Simulation summary

When unstrained LiAl (δ, cubic, Fd-3m) is measured, the density is 1.725 g/cm³. When unstrained LiAl (δ, cubic, Fd-3m) is measured, a = 6.37 Å.
Task: estimate the GGA-PBEsol result for beta-lithium aluminide (+3% uniaxial strain along [111]).
Answer: cell length a 6.371 Å, mass density 1.744 g/cm^3, ⟨dNN⟩ 2.737 Å, smallest first-neighbour distance of lithium 2.735 Å, maximum distance from Li to its first-shell neighbors 2.830 Å and average transverse strain -0.296 %

Experiment gives unstrained Li2S (Fm-3m) a density of 1.64 g/cm³. Experiment gives unstrained Li2S (fluorite, Fm-3m) a = 5.71 Å (X-ray diffraction).
Task: estimate the GGA-PBEsol result for cubic lithium sulfide (+1.2% biaxial strain in the (111) plane).
Answer: cell length a 5.691 Å, mass density 1.656 g/cm^3, ⟨dNN⟩ 2.443 Å, smallest first-neighbour distance of sulfur 2.443 Å, maximum distance from S to its first-shell neighbors 2.471 Å and strain component in the direction normal to (111) -0.523 %

When unstrained InN (P63mc) is measured, a = 3.545 Å (300 K) and the density is 6.81 g/cm³ (298 K).
Task: estimate the GGA-PBEsol result for indium nitride (+3.6% uniaxial strain along [11-20]).
Answer: cell length a 3.525 Å, unit-cell edge length c 5.652 Å, mass density 6.868 g/cm^3, ⟨dNN⟩ 2.159 Å, smallest first-neighbour distance of indium 2.159 Å and maximum distance from In to its first-shell neighbors 2.167 Å

Q: What does GGA-PBEsol give for a substitutional cobalt impurity at the nickel site (CoNi) (next to 4 Fe, 4 Ni and 4 Pd) in MnFe2Pd4Ni5 (Pmm2) (5% Co)?
A: The cell length a is 3.633 Å, the lattice parameter b is 3.665 Å, the unit-cell edge length c is 11.07 Å, the mean dopant-site bond length (CN = 12) is 2.554 Å and the per-atom volume change ΔV/V0 is -0.019 %.

Experimentally, Al (Fm-3m) at ambient pressure has a = 4.04 Å and a density of 2.7 g/cm³ (cast).
Task: estimate the GGA-PBEsol result for aluminum (at 6 GPa).
Answer: cell length a 3.932 Å, mass density 2.949 g/cm^3, ⟨dNN⟩ 2.780 Å, smallest first-neighbour distance of aluminum 2.780 Å, maximum distance from Al to its first-shell neighbors 2.780 Å and volume change -6.075 %

When CaTe (Fm-3m) is measured, a = 6.34 Å (rock-salt, 298 K) and the density is 4.33 g/cm³ (B1).
Task: estimate the GGA-PBEsol result for rock-salt calcium telluride (Fm-3m).
Answer: cell length a 6.292 Å, mass density 4.472 g/cm^3, ⟨dNN⟩ 3.146 Å, smallest first-neighbour distance of calcium 3.146 Å and maximum distance from Ca to its first-shell neighbors 3.146 Å

In the lab, unstrained LaAl2Ge2 (P-3m1) shows a = 4.297, c = 7.013 Å (powder, X-ray diffraction).
Task: estimate the GGA-PBEsol result for LaAl2Ge2 (P-3m1) (+1% uniaxial strain along [0001]).
Answer: cell length a 4.266 Å, unit-cell edge length c 7.001 Å, mass density 5.089 g/cm^3, ⟨dNN⟩ 2.659 Å, smallest first-neighbour distance of lanthanum 3.101 Å and maximum distance from La to its first-shell neighbors 3.101 Å

Task: estimate the GGA-PBE result for Ga4PAsSb2 (P1) (+1.5% uniaxial strain along [100]).
Answer: cell length a 7.352 Å, lattice parameter b 8.379 Å, unit-cell edge length c 8.386 Å, mass density 4.982 g/cm^3, ⟨dNN⟩ 2.501 Å and smallest first-neighbour distance of gallium 2.413 Å

As measured, ZrN (Fm-3m) has a = 4.574 Å (cubic) and a density of 7.32 g/cm³ (fcc).
Q: What does GGA-PBEsol give for rock-salt zirconium nitride (Fm-3m)?
A: The cell length a is 4.552 Å, the mass density is 7.410 g/cm^3, the ⟨dNN⟩ is 2.276 Å, the smallest first-neighbour distance of nitrogen is 2.276 Å and the maximum distance from N to its first-shell neighbors is 2.276 Å.

As measured, unstrained Ti2CSn (MAX phase, P63/mmc) has a = 3.16, c = 13.67 Å. As measured, unstrained Ti2CSn (P63/mmc) has a density of 6.4 g/cm³ (theoretical density from lattice parameters).
Q: What does GGA-PBEsol give for Ti2CSn MAX phase (+1% uniaxial strain along [0001])?
A: The cell length a is 3.133 Å, the unit-cell edge length c is 13.77 Å, the mass density is 6.426 g/cm^3, the ⟨dNN⟩ is 2.330 Å, the smallest first-neighbour distance of titanium is 2.123 Å and the maximum distance from Ti to its first-shell neighbors is 2.123 Å.

When unstrained NaInSe2 (R-3m) is measured, a = 3.972, c = 20.89 Å (powder, X-ray diffraction).
Q: What does GGA-PBEsol give for NaInSe2 (R-3m) (+3.6% biaxial strain in the (0001) plane)?
A: The cell length a is 4.112 Å, the unit-cell edge length c is 20.29 Å, the mass density is 4.959 g/cm^3, the ⟨dNN⟩ is 2.861 Å, the smallest first-neighbour distance of indium is 2.802 Å and the maximum distance from In to its first-shell neighbors is 2.802 Å.

Q: What does r²SCAN give for a substitutional hafnium impurity at the niobium site (HfNb) (site 5 of 6) in TiNb3C2N2 (P3m1) (16.7% Hf)?
A: The cell length a is 3.015 Å, the unit-cell edge length c is 22.60 Å, the mean dopant-site bond length (CN = 6) is 2.294 Å and the per-atom volume change ΔV/V0 is 1.238 %.

Task: estimate the GGA-PBE result for Zn substituting for In (next to 6 Sb) in InSb (Cmcm) (1 in 12).
Answer: cell length a 6.104 Å, lattice parameter b 6.174 Å, unit-cell edge length c 18.51 Å, mean dopant-site bond length (CN = 6) 3.118 Å and per-atom volume change ΔV/V0 -1.473 %

Task: estimate the GGA-PBEsol result for MnVC2 (P-6m2) (-1% uniaxial strain along [0001]).
Answer: cell length a 2.692 Å, unit-cell edge length c 5.231 Å, mass density 6.571 g/cm^3, ⟨dNN⟩ 2.004 Å, smallest first-neighbour distance of manganese 1.977 Å and maximum distance from Mn to its first-shell neighbors 1.977 Å

Q: What does PBE+D3(BJ) give for TiMo2ReS8 (P3m1) (+3% biaxial strain in the (0001) plane)?
A: The cell length a is 3.291 Å, the unit-cell edge length c is 23.44 Å, the mass density is 5.155 g/cm^3, the ⟨dNN⟩ is 2.420 Å, the smallest first-neighbour distance of rhenium is 2.389 Å and the maximum distance from Re to its first-shell neighbors is 2.400 Å.

In experiments on CoSi2 (cubic, Fm-3m) at ambient pressure, the density is 4.954 g/cm³. In experiments on CoSi2 (fluorite, Fm-3m) at ambient pressure, a = 5.365 Å (298 K).
Task: estimate the GGA-PBEsol result for fluorite-type cobalt disilicide (Fm-3m) (at 20 GPa).
Answer: cell length a 5.164 Å, mass density 5.553 g/cm^3, ⟨dNN⟩ 2.236 Å, smallest first-neighbour distance of silicon 2.236 Å, maximum distance from Si to its first-shell neighbors 2.236 Å and volume change -8.168 %